Computed values

Crystal  Symmetry  Case  Method  Remark  Result  experimental value
Ag7Au4Sb  C2/m  -  r2SCAN  -  principal EFG component Vzz at the Sb site -8.04 ×10²¹ V/m²; ηQ(Sb) 0.67; absolute value of eQV_zz/h at the antimony nucleus 106 MHz; highest-frequency Sb NQR line 29.5 MHz  -
amorphous Ge20Si13Te67  -  -  r2SCAN  a learned potential made the glass  static relative permittivity 19.106  -
half-Heusler ErNiSb  F-43m  at 300 K  r2SCAN  -  phonon frequency below which 50% of the heat is carried for a grain size of 100 nm 84 cm⁻¹; phonon frequency below which 90% of the heat is carried for a grain size of 100 nm 148 cm⁻¹  -
SrPtAs  P6_3/mmc  -  r2SCAN  -  spectral extent of optical hyperbolicity 0.77 eV; average interband ε₂ between 800 and 2500 nm 9.4  -
half-Heusler YNiBi  -  under 8 GPa pressure  GW (G0W0 from PBE)  -  calculated band-gap energy 0.77 eV  -
C8H14O4  P1  +1% biaxial strain in the (010) plane  MACE-MPA-0+D3(BJ) (machine-learned potential)  doubtful: it relaxed to a cell whose proportions differ from the given one's by over 8%  atomic volume 9.1 Å^3/atom  unstrained C8H14O4 (P1): volume 8.53 Å³/atom (296 K, diffraction)
rock-salt PbTe  Fm-3m  I on Te's site, in the growth that favours it most  r²SCAN+rVV10 with HSE06 band edges  -  formation energy at the VBM for charge state +1 -0.64 eV; formation energy at the VBM for charge state 0 0.51 eV  -
Zr2Cu5Zn12  R-3m  -  r2SCAN  -  elastic shear modulus 62.3 GPa; E 160 GPa; negative ratio of transverse to axial strain 0.28; density 7.99 g cm⁻³; K 123 GPa; universal anisotropy index A^U 0.08  -
NaCaBiO3  C2/c  -  r2SCAN  -  mean Bader effective charge QB of Na 0.86 e; mean Bader effective charge QB of Ca 1.55 e; mean Bader effective charge QB of Bi 1.77 e; mean Bader effective charge QB of O -1.39 e  -
Sr3Zn3Ga  C2/m  -  r2SCAN  the magnetic order is undecided  maximum on-site magnetic moment 0.02 μ_B; saturation magnetization 0.02 T; magnitude of the spin polarization at the Fermi level 2 %  -
KGdCl4  P-1  -  r²SCAN+rVV10  -  absolute value of eQV_zz/h at the gadolinium nucleus 301 MHz; highest-frequency Gd NQR line 166 MHz  -
NiCoSe4  P2/m  -  r2SCAN  -  ΔHf -0.32 eV per atom  -
Mn4Co8GaSi3  R-3m  -  r2SCAN  -  K0 227 GPa  -
Ba2MgZn3Ge4  P-4m2  -  r2SCAN  -  number of electrons in occupied 5p states per Ba atom 6.0; Ba 5p-band center vs. EF (occupied states) -13.46 eV; number of electrons in occupied 3d states per Zn atom 10; Zn 3d-band center vs. EF (occupied states) -7.40 eV; number of electrons in occupied 4s states per Ge atom 1.7; Ge 4s-band center vs. EF (occupied states) -8.16 eV  -
HfTi3  P6_3/mmc  -  r2SCAN  -  density 7.19 g cm⁻³; formation energy with respect to competing phases 44 meV per atom; cohesive energy (E_coh) 5.07 eV per atom; density of states at the Fermi level 0.88 per eV per atom  -
V5GaB2  I4/mcm  -  r2SCAN  -  imaginary part of the dielectric constant due to interband transitions at 0.5 eV 76; imaginary part of the dielectric constant due to interband transitions at 0.75 eV 46; imaginary part of the dielectric constant due to interband transitions at 1 eV 35; imaginary part of the dielectric constant due to interband transitions at 1.25 eV 34; imaginary part of the dielectric constant due to interband transitions at 1.5 eV 30; imaginary part of the dielectric constant due to interband transitions at 2 eV 22  -